When TaNb₄B₆ (Cmmm) is calculated with r²SCAN, the bulk modulus is 284 GPa. When Fe₃NiP₂ (P6̄2m) is calculated with r²SCAN, the bulk modulus is 180 GPa. We ran GGA-PBEsol on Zr₂NS (P6₃/mmc) and found that its bulk modulus is 188 GPa. When Al₆P₅As (C222) is calculated with GGA-PBEsol, the bulk modulus is 84 GPa. We ran r²SCAN on Sr₅Ge₃ (I4/mcm) and found that its bulk modulus is 32 GPa. We ran r²SCAN on NaMg₂IO₆ (Pnnm) and found that its bulk modulus is 117 GPa. When Heusler ThAu₂In is calculated with r²SCAN, the bulk modulus is 111 GPa. We ran r²SCAN on LaCo₁₂B₆ (R3̄m) (remark: doubtful) and found that its bulk modulus is 213 GPa. We ran LAK on CsCl-type CsBr (Pm-3m) and found that its bulk modulus is 19 GPa. In the lab, it shows a bulk modulus of 15.8 GPa (295 K, average of room-temperature measurements in Landolt-Börnstein). When kagome CsTi₃Bi₅ is calculated with LDA, Reuss's bound, as under hydrostatic pressure, the bulk modulus is 25 GPa. When Ir₂B₃ (P6₃/mmc) is calculated with r²SCAN, the bulk modulus is 301 GPa. When MgVP2O7 (C2) is calculated with r2SCAN+U, the bulk modulus is 131 GPa. When RuSe₂ (ruthenium diselenide) (Pa3̄) is calculated with r²SCAN, the bulk modulus is 149 GPa. When LaAu₄Zn₆ (P6̄m2) is calculated with r²SCAN, the bulk modulus is 105 GPa. We ran rVV10 on ScHfTe₄ (P2/m) and found that its bulk modulus is 31 GPa. We ran r²SCAN on Pr₂CBr (P6₃/mmc) and found that its bulk modulus is 69 GPa. We ran r2SCAN+rVV10 on Ba3Ag3InTe6 (Cmc21) and found that its bulk modulus is 35 GPa. When GdNiP (P6₃/mmc) is calculated with r²SCAN, the bulk modulus is 128 GPa. We ran r²SCAN on LaInSb₂ (Pnma) and found that its bulk modulus is 55 GPa. We ran r²SCAN on hP16-tungsten triboride and found that its bulk modulus is 299 GPa. We ran GGA-PBEsol on In₂SSe₂ (Imm2) and found that its bulk modulus is 24 GPa. When HfZrTiZn (P4mm) is calculated with r²SCAN, the bulk modulus is 107 GPa. We ran r²SCAN on SrPdIn₂Sn (I4mm) and found that its bulk modulus is 60 GPa. When rock-salt gadolinium monobismuthide is calculated with r2SCAN+rVV10, the bulk modulus is 58 GPa.